LaB₂O₄Cl (P1̄), at 300 K by DFT (r2SCAN) => κ_ph 3.8 W/(m·K), monoisotopic lattice thermal conductivity 4.0 W/(m·K), lattice thermal conductivity at a crystallite size of 100 nm 3.3 W/(m·K), lattice heat diffusivity 1.9 mm²/s, C_V 1.97 MJ/(m³ K), heat-capacity-weighted anharmonic phonon linewidth as a percentage of frequency 2.5
NbIr (P4/mmm) by DFT (r2SCAN) => elastic tensor component C11 452 GPa, elastic tensor component C12 153 GPa, elastic tensor component C13 202 GPa, elastic tensor component C33 472 GPa, elastic tensor component C44 135 GPa, elastic tensor component C66 49.2 GPa
BaSrAg₄ (P6/mmm) by DFT (r2SCAN) => total magnetic moment per atom 0.0 Bohr magnetons per atom
PtTiS4 (C2/m) by hybrid DFT (HSE06) => calculated E_gap 1.1 eV
Sr₂La₂Cr₃SbO₁₂ (C2/m), (1 1 2) face by DFT (r2SCAN) => surface energy σ 1.5 J/m^2
GaAl₃N₄ (Pmn2₁), free carriers (electrons) by r²SCAN + spin-orbit coupling => Seebeck coefficient (1e+18 cm⁻³ doping, 600 K) -427 μV/K, Seebeck coefficient (1e+19 cm⁻³ doping, 600 K) -235 μV/K, Seebeck coefficient (1e+20 cm⁻³ doping, 600 K) -82 μV/K
NdCuMgSe3 (P21/m) by r²SCAN shifted to the HSE06 gap => static index of refraction (electronic only) 2.72, clamped-ion dielectric permittivity ε(∞) 7.39, 589 nm refractive index 3.00, Δn (long-wavelength limit) 0.167, double refraction for 589 nm light 0.210, direct absorption onset at α = 1 μm⁻¹ 1.97 eV
Sc₂MgHfAs₄ (P2/m) by DFT (r2SCAN) => mean ε2 over 800–2500 nm (interband only, no Drude term) 9.8
amorphous Al39B32Si29 oxynitride with 49% N by r²SCAN+rVV10 (remark: a learned potential made the glass) => mean Born effective charge of aluminum 2.84 e, mean Born effective charge of boron 2.08 e, mean Born effective charge of nitrogen -2.20 e, mean Born effective charge of oxygen -1.91 e, mean Born effective charge of silicon 3.22 e
SrSnN2 (I-42d) by DFT (r2SCAN) => formation energy relative to the convex hull 0.0 meV/atom, cohesion energy 4.15 eV/atom, mass density 5.72 g cm⁻³, formation enthalpy with spin-orbit coupling -0.487 eV/atom
Cs₃RbTe₂ (P4̄m2), +0.75% biaxial strain in the (001) plane by hybrid DFT (HSE06) => calculated E_gap 2.5 eV
IrRhZnAl (F4̄3m), (1 1 0) face, 6.3 Å film by DFT (PBEsol) => surface energy σ 2.3 J/m^2
PdAuTeO6 (C2/c) by DFT (r2SCAN) => formation energy per atom -0.6 eV/atom
MnTe (Pnma) by r²SCAN+rVV10 => V/N 30 Å³ per atom; vs experiment: MnTe (P63/mmc): volume 25.25 Å³/atom (diffraction)
Se2S (P21) by GLLB-SC => hole eff. mass (directional harmonic avg.) 1.281 m_e
Y₂₃CuAl₈O₄₈ (P1) by DFT (r2SCAN) => total magnetic moment per atom 0.0 Bohr magnetons per atom
CsCuNiF5 (Imma) by r²SCAN+U => formation energy relative to the convex hull 6 meV/atom, mass density 4.69 g cm⁻³
LaMg₂Si₂ (I4/mmm) by WC (remark: doubtful: it includes the strain energy of another functional's geometry) => formation energy per atom -0.5 eV/atom
Ba₃Cd₂Sb₄ (C2/m) by r²SCAN+rVV10 => elastic tensor component C46 5.2 GPa
K₂MoF₅ (P4/mmm) by DFT (LDA) (remark: not the ground state) => calculated E_gap 0.6 eV
SnPbO2 (Pm), 1 + 1 superlattice by hybrid DFT (HSE06) => hole eff. mass (directional harmonic avg.) 0.997 m_e
Pd₇Pt₂ (P3̄1m) by DFT (r2SCAN) => orbital-resolved DOS at E_F for Pd 4d (eV⁻¹ per Pd atom) 1.40, orbital-resolved DOS at E_F for Pt 5d (eV⁻¹ per Pt atom) 1.43
CaAu₂S₂ (I4₁/amd) by DFT (r2SCAN) => m* of holes parallel to the (001) plane 0.48 m_e, hole effective mass along c 1.9 m_e
ScOsB₂ (Pnma) by DFT (r2SCAN) => bare intraband plasma frequency ħω_p 2.09 eV, smallest principal Drude plasma energy ħω_p 1.94 eV, lowest volume plasmon energy E_p 22.63 eV, solar absorptance at zero transmittance 50 %, daylight transmittance of a 10 nm film 24 %, hyperbolic spectral bandwidth Δ(ħω) 0.00 eV
HgTcO₄Cl (C2/m) by r²SCAN+rVV10 => 5d-projected electron count per Hg site in the occupied bands 9.8, occupied Hg 5d band centre relative to the VBM -4.79 eV, 4d-projected electron count per Tc site in the occupied bands 4.2, occupied Tc 4d band centre relative to the VBM -4.66 eV, 2p-projected electron count per O site in the occupied bands 4.7, occupied O 2p band centre relative to the VBM -2.42 eV
ZnAl2Se2S2 (C2) by hybrid DFT (HSE06) => clamped-ion dielectric permittivity ε(∞) 5.07, optical refractive index 2.25, birefringence magnitude 0.021, below-bandgap Fresnel reflectance 0.148, α_e 21.7 Å³ per formula unit
Ca₂Mg₆Sn₃ (P6̄2m) by DFT (r2SCAN) => elastic tensor component C11 72.7 GPa, elastic tensor component C12 31.4 GPa, elastic tensor component C13 13.8 GPa, elastic tensor component C33 85.1 GPa, elastic tensor component C44 15.4 GPa
Nb₅Mo₄Zn (P4/mmm) by DFT (r2SCAN) => 4d-projected electron count per Nb site in the occupied bands 4.2, niobium 4d band centre (filled states only, Fermi level at zero) -2.10 eV, 4d-projected electron count per Mo site in the occupied bands 5.3, molybdenum 4d band centre (filled states only, Fermi level at zero) -2.02 eV, 3d-projected electron count per Zn site in the occupied bands 9.9, zinc 3d band centre (filled states only, Fermi level at zero) -7.23 eV
CaCO3·6H2O (C2/c) by r²SCAN+rVV10 => closest H–O contact distance 0.98 angstrom, closest C–O contact distance 1.28 angstrom, closest Ca–O contact distance 2.38 angstrom
CaPbTi₂O₆ (P4mm), Pb_Ca× center, 40-atom cell by DFT (r2SCAN) (remark: doubtful: the result may have an error that comes from the set-up or the analysis) => average outward movement of the atoms coordinating the defect site 0.002 angstrom
AgTeO₄ (Cccm) by DFT (r2SCAN) => elastic shear modulus 27.6 GPa, tensile modulus 74.6 GPa, Poisson ratio (ν) 0.35, mass density 5.70 g cm⁻³, K 73.4 GPa, A_U 3.9
LuCo (R-3m) by SCAN => density of electronic states g(E) within roughly 0.2 eV on either side of the Fermi level 0.907 states/eV per atom, average band velocity magnitude at E_F 3.916 10⁵ m/s, DOS spin polarization near E_F -37.62 %, largest atomic spin magnetic moment 1.424 μ_B